{"compound": "amorphous Co44Fe33B23", "method": "r²SCAN", "remark": "a learned potential made the glass", "ρ [g/cm3]": 7.84}
{"compound": "ScZr6Ti2", "space_group": "C2/c, monoclinic", "method": "r²SCAN", "nearest-neighbour Ti–Ti distance [Å]": 2.83, "minimum Zr–Ti interatomic distance [Å]": 2.92, "nearest-neighbour Zr–Zr distance [Å]": 2.94, "minimum Sc–Zr interatomic distance [Å]": 3.06}
{"compound": "Ni5Pd3", "space_group": "P4/mmm, tetragonal", "method": "r²SCAN", "remark": "the magnetic order is undecided", "net magnetization [μB/atom]": 0.56}
{"compound": "ThOsH6", "space_group": "R-3m, rhombohedral", "method": "AK13", "⟨ε∞⟩": 7.686, "static refractive index n(0) averaged over directions": 2.772, "refractive index difference ne − no": 0.108}
{"compound": "K3ICl2", "space_group": "P-3m1, trigonal", "method": "r2SCAN shifted to the HSE06 gap + spin-orbit coupling", "zero-frequency electronic refractive index": 1.63, "optical dielectric constant": 2.65, "refractive index at 589 nm": 1.65, "long-wavelength Δn": 0.007, "birefringence at 589 nm": 0.007, "reciprocal dispersive power": 35}
{"compound": "I-42m V3S(110) on I4/mcm Hf2Si(001)", "method": "r2SCAN+rVV10", "work of interfacial separation [J/m2]": 3.46, "smallest cross-interface atomic separation [Å]": 2.54, "ΔΦ (V3S relative to Hf2Si) [eV]": -0.609}
{"compound": "SrZnIn2", "space_group": "Cmcm", "method": "r²SCAN", "G [GPa]": 27.7, "Young modulus [GPa]": 68.8, "Poisson's ratio ν": 0.24, "mass density [g/cm3]": 5.99, "bulk modulus [GPa]": 43.4, "universal anisotropy index A^U": 0.35}
{"compound": "BaPd2Si", "space_group": "Pmmn", "method": "r²SCAN", "volume per atom [Å3/atom]": 22.9}
{"compound": "Sr2CeTi2O7", "space_group": "I4/mmm, tetragonal", "method": "HSE06", "max abs(m) in Ce atomic spheres [μB]": 0.97, "max abs(m) in Ti atomic spheres [μB]": 0.29}
{"compound": "GeSCl", "space_group": "Cm, monoclinic", "method": "r2SCAN+rVV10 shifted to the HSE06 gap", "refractive index at 589 nm normal to the ab plane": 2.15, "refractive index na at 589 nm": 2.36, "refractive index along the b axis at 589 nm": 2.38}
{"compound": "Zr2TiRh3", "space_group": "Immm, orthorhombic", "system": "point defect Rh_i^0, 36-atom simulation cell", "method": "r²SCAN", "maximum host-atom displacement [Å]": 0.520}
{"compound": "Ag2Au6BiSb", "space_group": "C2, monoclinic", "method": "PBEsol", "mass density [g/cm3]": 15.29, "avg. NN distance rNN [Å]": 2.904, "lattice parameter a [Å]": 5.109, "unit-cell parameter b [Å]": 15.23, "unit-cell parameter c [Å]": 5.068, "cell angle beta (conventional cell) [degrees]": 107.9}
{"compound": "Zn2SnSiN4", "space_group": "I-4, tetragonal", "system": "biaxially strained by -2% in the (001) plane", "method": "r2SCAN+D3(BJ)", "E_strained − E_unstrained [meV atom⁻¹]": 6.839, "mean in-plane stress σ∥ (positive = tensile) [GPa]": -4.825}
{"compound": "Ca6BiO8", "space_group": "Fm-3m, cubic", "method": "r²SCAN", "average interband dielectric loss factor ε″ over the 800–2500 nm band": 0.00}
{"compound": "TiSnO4", "space_group": "I-4m2, tetragonal", "method": "HSE06", "optical dielectric constant": 4.40, "refractive index n": 2.10, "optical birefringence": 0.036, "R (below Eg)": 0.126, "clamped-ion polarisability [Å³ per formula unit]": 9.60}
{"compound": "Ba3Sc2Cr2As2O5", "space_group": "I4/mmm, tetragonal", "method": "r²SCAN", "net magnetization [μB/atom]": 0.00}
{"compound": "Ca2Mg2As3", "space_group": "C2/m", "method": "r²SCAN", "calculated smallest direct band-gap energy Eg,dir [eV]": 0.86}
{"compound": "Ba2HfTiO6", "space_group": "P4mm, tetragonal", "system": "point defect V_O, site 1b, x/a = 0.5, y/b = 0.5, z/c = 0.96", "method": "DD-RSH-CAM", "remark": "further charges may be stable", "(+2/+1) CTL above the VBM [eV]": 3.70}
{"compound": "Li4GeO4", "space_group": "Cmcm, orthorhombic", "method": "r²SCAN", "F_vib(50 K) [meV atom⁻¹]": 80, "F_vib(100 K) [meV atom⁻¹]": 79, "F_vib(200 K) [meV atom⁻¹]": 74, "F_vib(298 K) [meV atom⁻¹]": 63, "F_vib(600 K) [meV atom⁻¹]": -5, "F_vib(1000 K) [meV atom⁻¹]": -149}
{"compound": "KWO3", "space_group": "Pn-3", "method": "r²SCAN", "formation energy per atom [eV per atom]": -2.26}
{"compound": "melt-quenched amorphous Si0.63Ca0.37O1.63", "method": "r2SCAN with HSE06's shift", "remark": "a learned potential made the glass", "calculated optical gap E_opt from Tauc extrapolation [eV]": 6.543, "refractive index at 633 nm": 1.599}
{"compound": "tetragonal rutile SnO2", "method": "rigid-ion Morse (force field)", "volume per atom [Å3/atom]": 12.0, "experimental value": "volume 11.92 Å³/atom (diffraction)"}
{"compound": "Pr10C4Br15", "space_group": "P-1", "method": "r2SCAN+rVV10", "DOS at the Fermi level [per eV per atom]": 0.12}
{"compound": "Li2B2Se5", "space_group": "C2/c, monoclinic", "method": "r²SCAN", "Vzz(Li) [×10²¹ V/m²]": 0.071, "(Vxx − Vyy)/Vzz at the Li site": 0.11, "Li NQCC (absolute value) [MHz]": 0.069, "highest nuclear quadrupole resonance frequency of lithium [MHz]": 0.034, "Vzz(B) [×10²¹ V/m²]": 0.22, "(Vxx − Vyy)/Vzz at the B site": 0.68}
{"compound": "C3H8ON2", "space_group": "P21212", "method": "r2SCAN + spin-orbit coupling", "spin splitting ΔEVB [meV]": 0.00, "conduction band spin-splitting energy [meV]": 0.00}
{"compound": "CrFe6Ge", "space_group": "P4/mmm", "method": "r2SCAN + spin-orbit coupling", "magnetization due to electron spin [T]": 1.48}
{"compound": "CdAu2SnS4", "space_group": "P2/c", "method": "r²SCAN", "G [GPa]": 15, "Young modulus [GPa]": 42}
{"compound": "In6Ga2Bi", "space_group": "C2/m, monoclinic", "method": "r²SCAN", "Vzz(Ga) [×10²¹ V/m²]": 3.37, "(Vxx − Vyy)/Vzz at the Ga site": 0.02, "Ga NQCC (absolute value) [MHz]": 13.9, "highest nuclear quadrupole resonance frequency of gallium [MHz]": 6.96, "Vzz(Bi) [×10²¹ V/m²]": 30.1, "(Vxx − Vyy)/Vzz at the Bi site": 0.88}
{"compound": "TiFe2Sn", "space_group": "P4/mmm, tetragonal", "method": "PBEsol", "lowest q = 0 optical phonon frequency ν_opt (minus sign if imaginary) [1/cm]": 151.2}
{"compound": "CaRu2O6", "space_group": "Pnma, orthorhombic", "system": "temperature: 600 K", "method": "r²SCAN", "median free path of the heat carriers [nm]": 14, "median vg of heat-carrying phonons [km/s]": 3.4, "median relaxation time of heat-carrying phonons [ps]": 3.8}
{"compound": "CaCuZn2", "space_group": "Cmcm, orthorhombic", "method": "r²SCAN", "remark": "metallic, and in good metals electrons carry most of the heat", "electronic thermal conductivity from the Wiedemann–Franz law at room temperature [W m-1 K-1]": 47, "B/G": 1.82, "P-wave velocity VP [km/s]": 3.97, "sound velocity vT (shear mode) [km/s]": 2.24, "average sound velocity [km/s]": 2.49, "Debye temperature θD [K]": 281, "glass limit of κ_lat [W m-1 K-1]": 0.67}
{"compound": "ZrCo4B4", "space_group": "P4_2/n, tetragonal", "method": "r²SCAN", "DOS at the Fermi level [per eV per atom]": 0.22}